First-principles data

C8H12Br2Se (C2/c, no. 15) by r2SCAN+rVV10 => bulk elastic modulus 13 GPa
MoCd4 (Im-3m, no. 229) by HSE => bulk elastic modulus 41 GPa
YV2Al20 (Fd-3m) by r²SCAN => bulk elastic modulus 101 GPa
Y2CuTe (Cmcm, no. 63) by r2SCAN+rVV10 => bulk elastic modulus 69 GPa
hexagonal K2MnF6 by r2SCAN+U => bulk elastic modulus 29 GPa
Sc2GeS (R-3m) by r²SCAN => bulk elastic modulus 86 GPa
EuPdSb (Pnma, no. 62) by r²SCAN => bulk elastic modulus 76 GPa
FeNi9Zn2 (P4/mmm, no. 123) by r²SCAN => bulk elastic modulus 197 GPa
CrVSe3 (P21/m) by r²SCAN => bulk elastic modulus 59 GPa
BiFeO3 (Pc, no. 7) by r2SCAN+U => bulk elastic modulus 83 GPa [measured: BiFeO3 (R3c): bulk modulus 100 GPa (powder, synchrotron XRD in a diamond anvil cell at room temperature)]
SrCr2As2 (I4/mmm, no. 139) by r²SCAN => bulk elastic modulus 58 GPa
CaRhH3 (Pm-3m, no. 221) by GGA-PBEsol => bulk elastic modulus 115 GPa
Ruddlesden-Popper Ba2SnO4 (I4/mmm) by r²SCAN => bulk elastic modulus 110 GPa
Eu4Bi2O (I4/mmm) by r2SCAN+rVV10 => bulk elastic modulus 48 GPa
Hf2TiAu9 (P-3m1, no. 164) by MACE-MPA-0 (machine-learned potential) => bulk elastic modulus 135 GPa
Fe2Pt5Ni2Si (P4/mmm) by PET-OMat-S (machine-learned potential) => bulk elastic modulus 194 GPa
PbSeO3 (P21/m, no. 11) by r²SCAN => bulk elastic modulus 45 GPa
Cu6GeMoS8 (P63mc, no. 186) by r²SCAN => bulk elastic modulus 67 GPa
CoPt6Cu (Fm-3m, no. 225) by r²SCAN => bulk elastic modulus 245 GPa
SbSiSe (P-1, no. 2) by r2SCAN+rVV10 => bulk elastic modulus 20 GPa
rock-salt TlI by r2SCAN+rVV10 => bulk elastic modulus 18 GPa [measured: TlI (Cmcm): bulk modulus 17.1 GPa]
Hf2Ni4ZnAl (P-3m1, no. 164) by HSE => bulk elastic modulus 161 GPa
VCrMn2 (P4/mmm, no. 123) by r²SCAN => bulk elastic modulus 97 GPa
TiRh5As (P4/mmm) by r²SCAN => bulk elastic modulus 227 GPa
Sr2NiPt3Ga4 (P-4m2, no. 115) by r²SCAN => bulk elastic modulus 102 GPa
Cd2(SO4)(OH)2 (C2/c, no. 15) by r²SCAN => bulk elastic modulus 73 GPa
TiZnGa2 (Pmma, no. 51) by r²SCAN => bulk elastic modulus 118 GPa
Zn5S3Te2 (Imm2) by Stillinger-Weber (force field) => bulk elastic modulus 94 GPa
La4PtAu (P21/m, no. 11) by r²SCAN => bulk elastic modulus 39 GPa
HfZrSi (P4/nmm, no. 129) by PET-OMat-S (machine-learned potential) => bulk elastic modulus 124 GPa
MgPdTeO6 (P-31c, no. 163) by r²SCAN => bulk elastic modulus 132 GPa
LiGdF4 (I41/a, no. 88) by B3LYP => bulk elastic modulus 79 GPa [measured: bulk modulus 76 GPa (Birch-Murnaghan fit)]